[DFT (r2SCAN)] TiMoN2 [Imm2], (001) biaxial strain, ε = -2.4%: a-axis length = 2.734 Å, lattice constant b = 2.744 Å, c = 10.08 Å, mass per unit volume = 7.543 g/cm³, mean distance to the closest neighbouring atom = 2.115 Å, minimum first-shell distance around Ti = 2.100 Å
[DFT (PBEsol)] rock-salt SrS: a-axis length = 5.968 Å, mass per unit volume = 3.739 g/cm³, mean distance to the closest neighbouring atom = 2.984 Å, minimum first-shell distance around Sr = 2.984 Å, first-shell Sr bond distance (max.) = 2.984 Å [expt.: a = 6.02 Å (298 K), density 3.7 g/cm³ (NaCl type)]
[DFT (PBEsol)] zinc-blende CdSe [F-43m], pressurized to 2 GPa: a-axis length = 6.011 Å, mass per unit volume = 5.853 g/cm³, mean distance to the closest neighbouring atom = 2.603 Å, minimum first-shell distance around Se = 2.603 Å, first-shell Se bond distance (max.) = 2.603 Å, volume change = -3.457 % [expt.: CdSe (sphalerite, F-43m) at ambient pressure: a = 6.05 Å (298 K); CdSe (zinc blende, F-43m) at ambient pressure: density 5.66 g/cm³]
[DFT (PBE)] Zn4S2SeTe [P3m1]: a-axis length = 4.032 Å, c = 13.22 Å, mass per unit volume = 4.750 g/cm³, mean distance to the closest neighbouring atom = 2.414 Å
[DFT (PBEsol)] CsTiCl3 [Pm-3m] (remark: not the ground state): a-axis length = 5.000 Å, mass per unit volume = 3.814 g/cm³, mean distance to the closest neighbouring atom = 2.707 Å, average distance from Cl to its 2 nearest neighbors = 2.500 Å
[DFT (PBEsol)] cubic perovskite KZnF3: a-axis length = 4.058 Å, mass per unit volume = 4.012 g/cm³, mean distance to the closest neighbouring atom = 2.197 Å, average distance from Zn to its 6 nearest neighbors = 2.029 Å [expt.: a = 4.05 Å, density 4.02 g/cm³ (perovskite)]
[DFT (PBEsol)] AgAl [P-3m1]: a-axis length = 2.903 Å, c = 8.942 Å, mass per unit volume = 6.864 g/cm³, mean distance to the closest neighbouring atom = 2.738 Å
[DFT (PBE)] Heusler TiCo2Sn: a-axis length = 6.087 Å, mass per unit volume = 8.376 g/cm³, mean distance to the closest neighbouring atom = 2.636 Å, minimum interatomic distance = 2.636 Å [expt.: a = 6.073 Å (L2_1), density 8.49 g/cm³ (AlCu2Mn type, X-ray density)]
[DFT (PBEsol)] LaBiFe2O6 [R32], at 2.5 GPa: a-axis length = 5.435 Å, c = 12.94 Å, mass per unit volume = 8.363 g/cm³, mean distance to the closest neighbouring atom = 2.022 Å, minimum first-shell distance around Fe = 1.922 Å, first-shell Fe bond distance (max.) = 1.940 Å
[PBE+D3(BJ)] 2H-SnS2 [P-3m1], at 0.5 GPa: a-axis length = 3.661 Å, c = 5.706 Å, mass per unit volume = 4.584 g/cm³, mean distance to the closest neighbouring atom = 2.579 Å, minimum first-shell distance around Sn = 2.579 Å, first-shell Sn bond distance (max.) = 2.579 Å [expt.: SnS2 (2H, P-3m1) at ambient pressure: a = 3.647, c = 5.899 Å; SnS2 (P-3m1) at ambient pressure: density 4.6 g/cm³ (specific gravity relative to water)]
[DFT (PBEsol)] AlNbCN [P3m1]: a-axis length = 3.223 Å, c = 5.520 Å, mass per unit volume = 4.880 g/cm³, mean distance to the closest neighbouring atom = 1.986 Å
[DFT (PBEsol)] AlB2-type TaB2 [P6/mmm]: a-axis length = 3.085 Å, c = 3.286 Å, mass per unit volume = 12.42 g/cm³, mean distance to the closest neighbouring atom = 1.995 Å, average distance from Ta to its 12 nearest neighbors = 2.423 Å [expt.: a = 3.098, c = 3.225 Å (C32 (AlB2 type)), density 12.58 g/cm³]
[DFT (PBEsol)] Hf2Ge [I4/mcm], (001) biaxial strain, ε = +1.2%: a-axis length = 6.634 Å, c = 5.212 Å, mass per unit volume = 12.44 g/cm³, mean distance to the closest neighbouring atom = 2.753 Å, minimum first-shell distance around Ge = 2.606 Å, first-shell Ge bond distance (max.) = 2.827 Å [expt.: unstrained Hf2Ge (I4/mcm): a = 6.596, c = 5.291 Å (polycrystal, X-ray powder diffraction)]
[DFT (PBEsol)] TaW2 [Fmmm]: a-axis length = 3.181 Å, lattice constant b = 4.540 Å, c = 13.50 Å, mass per unit volume = 18.70 g/cm³, mean distance to the closest neighbouring atom = 2.727 Å
[DFT (PBEsol)] rock-salt TiN [Fm-3m], -2% uniaxial deformation along [111]: a-axis length = 4.191 Å, mass per unit volume = 5.585 g/cm³, mean distance to the closest neighbouring atom = 2.096 Å, minimum first-shell distance around Ti = 2.096 Å, first-shell Ti bond distance (max.) = 2.096 Å, mean transverse normal strain = 0.530 % [expt.: unstrained TiN (Fm-3m): a = 4.23 Å; unstrained TiN (face-centred cubic, Fm-3m): density 5.43 g/cm³]
[DFT (LDA)] YScN2 [P3m1], Zr substituting for Y (site 2 of 3), 16.7% Zr: a-axis length = 3.256 Å, c = 15.97 Å, doped-site bond distance d_avg, averaged over the 6 nearest neighbours = 2.257 Å, relative change in volume per atom = -1.746 %
[DFT (PBEsol)] HfSiC2 [R3m], +1% biaxial strain in the (0001) plane: a-axis length = 3.321 Å, c = 16.63 Å, mass per unit volume = 7.233 g/cm³, mean distance to the closest neighbouring atom = 1.970 Å, minimum first-shell distance around Si = 1.887 Å, first-shell Si bond distance (max.) = 2.001 Å
[DFT (PBEsol)] β-Sn [I41/amd], pressurized to 3 GPa: a-axis length = 5.730 Å, c = 3.121 Å, mass per unit volume = 7.693 g/cm³, mean distance to the closest neighbouring atom = 2.970 Å, minimum first-shell distance around Sn = 2.970 Å, first-shell Sn bond distance (max.) = 3.121 Å [expt.: Sn (I41/amd) at ambient pressure: density 7.287 g/cm³ (near STP); Sn (β, I41/amd) at ambient pressure: a = 5.83 Å]
[DFT (PBE)] GaInN2 [P4/mmm], pressurized to 3 GPa: a-axis length = 3.186 Å, c = 4.496 Å, mass per unit volume = 7.733 g/cm³, mean distance to the closest neighbouring atom = 2.248 Å, mean Ga-site bond distance (CN = 6) = 2.251 Å
[DFT (PBEsol)] TaV2 Laves phase [Fd-3m], pressurized to 2 GPa: a-axis length = 7.029 Å, mass per unit volume = 10.82 g/cm³, mean distance to the closest neighbouring atom = 2.628 Å, minimum first-shell distance around Ta = 2.914 Å, first-shell Ta bond distance (max.) = 3.044 Å, volume change = -0.924 % [expt.: TaV2 (Fd-3m) at ambient pressure: a = 7.16 Å (diffraction)]
[DFT (PBE)] SiC [P3m1], N_C (site 1 of 5), substitution level 1/20: a-axis length = 3.097 Å, c = 12.64 Å, doped-site bond distance d_avg, averaged over the 4 nearest neighbours = 1.936 Å, relative change in volume per atom = -0.508 %
[DFT (PBEsol)] wurtzite BP: a-axis length = 3.180 Å, c = 5.275 Å, mass per unit volume = 3.005 g/cm³, mean distance to the closest neighbouring atom = 1.952 Å [expt.: BP (cubic, F-43m): density 2.97 g/cm³ (theoretical density)]
[DFT (PBE)] NbAsO5 [P4/nmm]: a-axis length = 6.755 Å, mass per unit volume = 4.308 g/cm³, mean distance to the closest neighbouring atom = 1.719 Å, average distance from Nb to its 5 nearest neighbors = 1.945 Å
[DFT (PBE)] GeSi3 [R3m], (0001) biaxial strain, ε = +1.5%: a-axis length = 3.978 Å, c = 19.09 Å, mass per unit volume = 2.988 g/cm³, mean distance to the closest neighbouring atom = 2.397 Å, minimum first-shell distance around Ge = 2.435 Å, first-shell Ge bond distance (max.) = 2.436 Å